Computed values

Formula; Symmetry; System; Method; Remark; Result; expt.
PdCa4O6; R-3c; 300 K; r2SCAN; -; "lattice thermal conductivity (a) 3.4 W/(m K); lattice thermal conductivity (b) 3.4 W/(m K); lattice thermal conductivity (c) 5.4 W/(m K)"; -
InSr2Si; Amm2; -; r²SCAN-L; -; density of states within about 0.4 eV of the Fermi level 0.400 states/eV per atom; -
ordered Sc0.125Al0.875N; Cm; -; r2SCAN; -; volume 10.9 Å³ per atom; -
Pd3Na2Si; R-3m; -; r2SCAN; -; "interband ε2 (3 eV) 11; interband ε2 (5 eV) 4.1"; -
SiO2(amorphous)/HfO2(largely crystalline) with a layer of 75% V–25% Dy mixed oxide; -; -; r²SCAN with HSE06's opening; "a learned potential made the glass; 4f levels left out"; calculated slab gap 3.099 eV; -
MgBiO3; P21/c; -; r2SCAN; -; "electron mass (along b) 0.63 m_e; electron mass (at 10° from a) 1.0 m_e; electron mass (at 10° from the normal to the ab plane) 3.3 m_e"; -
Be2Ag2F7; C2/m; -; r²SCAN shifted to the HSE06 gap; -; "refractive index at long wavelengths 2.64; electronic permittivity 6.95; birefringence at long wavelengths 2.366; birefringence at 589 nm 1.282; onset of direct absorption at 1 per μm 0.74 eV; calculated onset above band gap 0.01 eV"; -
MoBaO4; Pnma; -; r2SCAN; "has imaginary modes; without LO-TO splitting"; highest zone-center phonon 927 cm⁻¹; MoBaO4 (I41/a): highest zone-centre phonon = 892 cm⁻¹ (spontaneous Raman)
Pb3Sn3Se4Te2; C2/m; +4.5% shear strain between [010] and [001]; r2SCAN; -; "mean distance to the nearest neighbour 3.067 Å; shortest distance from Pb to its first shell of neighbours 3.018 Å; longest distance from Pb to its first shell of neighbours 3.178 Å"; -
Sn2Al2Ca2O9; Pbcn; point defect Sm_Ca, in the growth regime where the defect forms most readily; r²SCAN with HSE06 band edges; further charges may be stable; "formation energy with Fermi level at valence band top (charge +1) -3.15 eV; formation energy with Fermi level at valence band top (charge -1) 6.73 eV"; -
Pm-3m ZrRh3(100) on P-43n Ag3PO4(100); -; -; r²SCAN+rVV10 with HSE06 band edges; this method failed a lab check: a barrier's change between two metals on one substrate; "electron barrier 0.19 eV; hole barrier 1.58 eV"; -
ordered In0.75Ga1.25O3; Ia-3d; -; r2SCAN; -; calculated least direct gap 2.40 eV; -